Simulation summary

With hybrid DFT (HSE06), we obtain for C17H14ClN3O4 (No. 15) a calculated smallest valence-to-conduction band separation at the same k-point of 3.75 eV and a calculated band gap including spin-orbit coupling of 3.75 eV. With hybrid DFT (HSE06), we obtain for Ag8TiS6 (Pna21) a calculated smallest valence-to-conduction band separation at the same k-point of 1.53 eV and a calculated band gap including spin-orbit coupling of 1.48 eV. Calculations on Ba1 O8 Sr2 V2 (No. 166) with hybrid DFT (HSE06) yield a calculated smallest valence-to-conduction band separation at the same k-point of 5.48 eV. With G₀W₀@PBE, we obtain for KI (Fm-3m) (on the r2SCAN+rVV10 structure) a calculated smallest valence-to-conduction band separation at the same k-point of 6.25 eV. As measured, it has a band gap of 6.34 eV (rock salt, mostly low-temperature values). With hybrid DFT (HSE06), we obtain for Ac1 K1 S2 (No. 194) a calculated smallest valence-to-conduction band separation at the same k-point of 3.83 eV and a calculated band gap including spin-orbit coupling of 3.66 eV. Calculations on Ca1 F1 Se2 Y1 (No. 129) with hybrid DFT (HSE06) yield a calculated smallest valence-to-conduction band separation at the same k-point of 0.64 eV, a calculated band gap including spin-orbit coupling of 0.48 eV and a calculated direct band gap with SOC of 0.52 eV. Calculations on Cl2 Cs6 H1 I3 (No. 12) with hybrid DFT (HSE06) yield a calculated smallest valence-to-conduction band separation at the same k-point of 4.40 eV, a calculated band gap including spin-orbit coupling of 4.29 eV and a calculated direct band gap with SOC of 4.40 eV. Calculations on Co3 O20 P6 (No. 20) with r2SCAN+U yield a calculated smallest valence-to-conduction band separation at the same k-point of 0.39 eV. With hybrid DFT (HSE06), we obtain for monazite-(Nd) (NdPO4) (remark: 4f levels left out) a calculated smallest valence-to-conduction band separation at the same k-point of 7.54 eV. Calculations on Pb2Pt3O8 (C2/m) with r2SCAN+rVV10 yield a calculated smallest valence-to-conduction band separation at the same k-point of 1.39 eV and a calculated band gap including spin-orbit coupling of 1.08 eV. With DFT (r2SCAN), we obtain for Ca1 Hf1 Se6 Y2 (No. 15) a calculated smallest valence-to-conduction band separation at the same k-point of 2.20 eV. Calculations on Mo1 O6 Tm2 (No. 15) with hybrid DFT (HSE06) (remark: 4f levels left out) yield a calculated smallest valence-to-conduction band separation at the same k-point of 3.29 eV. Calculations on C12H6CdF2N2O4 (No. 15) with hybrid DFT (HSE06) yield a calculated smallest valence-to-conduction band separation at the same k-point of 4.71 eV and a calculated band gap including spin-orbit coupling of 4.65 eV. With hybrid DFT (HSE06), we obtain for CuAlTeS (I212121) a calculated smallest valence-to-conduction band separation at the same k-point of 1.77 eV, a calculated band gap including spin-orbit coupling of 1.65 eV and a calculated direct band gap with SOC of 1.65 eV. With r2SCAN+rVV10, we obtain for C11H15ClN4O (P-1) a calculated smallest valence-to-conduction band separation at the same k-point of 3.21 eV. Calculations on Li2 O4 Sn1 Sr1 (No. 121) with DFT (r2SCAN) yield a calculated smallest valence-to-conduction band separation at the same k-point of 3.50 eV and a calculated band gap including spin-orbit coupling of 3.48 eV. Calculations on Ca1 I2 (No. 164) (structure relaxed with r2SCAN+rVV10) with r2SCANh yield a calculated smallest valence-to-conduction band separation at the same k-point of 5.39 eV. Calculations on RbAg2AsS4 (I-42m) with hybrid DFT (HSE06) yield a calculated smallest valence-to-conduction band separation at the same k-point of 2.09 eV. With hybrid DFT (HSE06), we obtain for Cd1 Na2 S4 Sn1 (No. 82) a calculated smallest valence-to-conduction band separation at the same k-point of 3.01 eV and a calculated band gap including spin-orbit coupling of 3.01 eV. With hybrid DFT (HSE06), we obtain for scheelite-type RbRuO4 a calculated smallest valence-to-conduction band separation at the same k-point of 1.77 eV. Calculations on C8H8Cu2N8 (P21/c) with hybrid DFT (HSE06) yield a calculated smallest valence-to-conduction band separation at the same k-point of 4.22 eV and a calculated band gap including spin-orbit coupling of 4.07 eV. Calculations on SrMg2Ga2N4 (Cm) with hybrid DFT (HSE06) yield a calculated smallest valence-to-conduction band separation at the same k-point of 2.99 eV and a calculated band gap including spin-orbit coupling of 2.98 eV. With DFT (r2SCAN), we obtain for moganite (SiO2) (C2/c) a calculated smallest valence-to-conduction band separation at the same k-point of 6.77 eV. Experiment gives SiO2 (P42/mnm) an optical gap of 8.75 eV (single crystal, 290 K, optical absorption threshold). Calculations on Pt1 Se1 (No. 131) with r2SCAN+D4 yield a calculated smallest valence-to-conduction band separation at the same k-point of 0.37 eV.